compound	symmetry	case	theory	remark	average volume per atom [Å3/atom]	expt.
SrCo0.25Mo0.75O3	P4/mmm, tetragonal	randomly substituted solid solution	r2SCAN+U	The cell didn't keep the structure that is given, since the atoms of one kind of site moved 0.19 Å together, so its values are those of a distorted form; One of its two starts of the spins gave no result, and may have been far lower, so its energies are only upper limits	12.7	-
BiInAl2S6	C2/c	-	DFT (r2SCAN)	-	23.1	-
orthorhombic SnSi5C6	Pmm2, orthorhombic	-	HISS	-	10.9	-
monoclinic Zr8CO3	C2/m, monoclinic	-	DFT (r2SCAN)	-	16.4	-
tetragonal Hf2OsZn	P4/mmm, tetragonal	-	DFT (r2SCAN)	-	17.4	-
monoclinic SrN3Br	P2_1/m, monoclinic	-	r2SCAN+D3(BJ)	-	18.0	-
cubic TiIrMgAl	F-43m, cubic	-	DFT (r2SCAN)	-	15.0	-
tetragonal Nb8Ru	I4/mmm, tetragonal	uniaxial strain ε = +0.5% along [100]	DFT (r2SCAN)	-	17.4	-
triclinic C11H10N4O3S2	P-1, triclinic	-	r2SCAN+rVV10	-	10.3	-
trigonal MnFe2Co4Pt2	P3m1, trigonal	(0001) plane strained biaxially by -2%	MACE-MPA-0 (machine-learned potential)	-	12.4	-
orthorhombic Y2Ir2Ag	Immm, orthorhombic	-	N12	-	20.2	-
monoclinic Pd5B	P2_1/c, monoclinic	-	DFT (r2SCAN)	-	13.9	-
monoclinic Y4Ni6Al23	C2/m, monoclinic	-	DFT (r2SCAN)	-	16.2	-
orthorhombic SbAsO4	Pnma, orthorhombic	-	DFT (r2SCAN)	-	15.8	SbAsO4 (P21/m): volume = 14.65 Å³/atom (diffraction)
monoclinic Cu2MgSiTe3S	Cm, monoclinic	-	hybrid DFT (HSE06)	-	25.4	-
orthorhombic LaYPt10	Pmmm, orthorhombic	-	DFT (r2SCAN)	-	18.4	-
In5Al3N4As4	R3m	-	PET-OMAD-S (machine-learned potential)	-	19.3	-
tetragonal ordered MgSe0.8S0.2	I-4m2, tetragonal	-	HSEsol	-	25.1	-
CaFeTi(PO4)3	R3c	-	r2SCAN+U	-	12.8	-
hexagonal Hf3Nb2Ga3	P6_3/mcm, hexagonal	-	DFT (r2SCAN)	-	18.4	volume = 18.30 Å³/atom (diffraction)
monoclinic Cs2Pb3F8	C2/m, monoclinic	-	DFT (r2SCAN)	-	25.3	-
MgSnBi2	I-42d	-	mBEEF	-	37.6	-
orthorhombic ordered PbSe0.8Te0.2	Immm, orthorhombic	-	DFT (PBEsol)	-	29.4	-
tetragonal GdCuOSe	P4/nmm, tetragonal	uniaxial strain ε = +2.25% along [100]	HSEsol	-	16.5	-